DFT results

When Li2O (Fm-3m) is measured, the volume is 8.26 Å³/atom (diffraction). GGA-PBE predicts that Li₂O in Fm3̄m, #225 has an average volume per atom of 8.3 A^3/atom. SCAN predicts that ordered InSb₀.₂₅P₀.₇₅ in P4̄3m, #215 has an E_mix (ref. InP and InSb, both F4̄3m) of 48.41 meV/atom. r2SCAN+U gives Cs5Rb2Fe2F11 in Cmmm a mass density of 4.51 g/cm³ and an energy above the convex hull of competing phases of 55 meV/atom. DD-RSH-CAM with spin-orbit coupling gives ordered SrSe₀.₅S₀.₅ in R3̄m, #166 a calculated bandgap of 3.77 eV. PET-OMAD-S (machine-learned potential) gives YPtP in F-43m a second-order elastic constant C11 of 139.5 GPa, a second-order elastic constant C12 of 91.57 GPa and a second-order elastic constant C44 of -3.17 GPa. GGA-PBEsol predicts that Hg2ZnTe3 in I-4m2 has an average volume per atom of 32.3 A^3/atom. GGA-PBEsol gives ordered CdS₀.₅Te₀.₅ in R3̄m, #166 a density of states within about 0.2 eV of the Fermi energy of 0.257 states/eV per atom, an average Fermi velocity of 5.303 10⁵ m/s, an isotropic shear modulus μ (Hill approximation) of 26.18 GPa, a VRH Young's modulus of 69.52 GPa, a second-order elastic constant C11 of 98.50 GPa and a second-order elastic constant C12 of 50.33 GPa. MACE-MPA-0 (machine-learned potential) predicts that Ni₃S₂Y₂ in R3̄m, #166 has a lowest ω_opt(Γ) (< 0 if imaginary) of -87.30 cm⁻¹. r²SCAN predicts that K₃O₄V in Cmc2₁, #36 has a mass density of 2.64 g/cm³, an energy above the convex hull of competing phases of 36 meV/atom and a cohesive energy (E_coh) of 4.66 eV/atom. r²SCAN gives AuBaSb in P6₃/mmc, #194 an energy width of the hyperbolic regime of 0.00 eV, a chroma of 11, a CIE 1976 lightness (L*) of 76, a color coordinate a* of -3, a b* color value (+ yellow, − blue) of 10 and a planar-surface αs of 58 %. rev-vdW-DF2 predicts that a nanosheet of ordered Hf₀.₇₅Ti₀.₂₅S₂ in P2/m, #10 (2 ML) has a cleavage energy of 0.35 J/m^2. r2SCAN+rVV10 gives Ba₂BiBr in R3̄m, #166 a mass density of 5.53 g/cm³, an energy above the convex hull of competing phases of 50 meV/atom and a cohesive energy (E_coh) of 3.82 eV/atom. GGA-PBEsol gives CHf₂N₃Zr₂ in R3̄m, #166 (wavelength: 800, thickness: 10) a minimum plasma frequency over polarization directions of 5.88 eV, a ratio of the second-largest to the largest principal plasma energy of 1, a reflectivity at 800 nm of 93 %, a negative of the ratio of the real to the imaginary part of the permittivity at 800 nm of 5.46, a CIE 1976 lightness (L*) of 82 and a color coordinate a* of 8. Experimentally, Bi2Ca (Cmcm) has a volume of 30.82 Å³/atom (diffraction). r²SCAN gives Bi₂Ca in Cmcm, #63 an average volume per atom of 31.2 A^3/atom. r²SCAN predicts that Au₃BiF₆ in Im3̄m, #229 has a calculated lowest direct bandgap of 3.18 eV. r2SCAN+U+rVV10 predicts that I₄MnPb in P2/m, #10 has a mass density of 5.57 g/cm³ and an energy above the convex hull of competing phases of 19 meV/atom.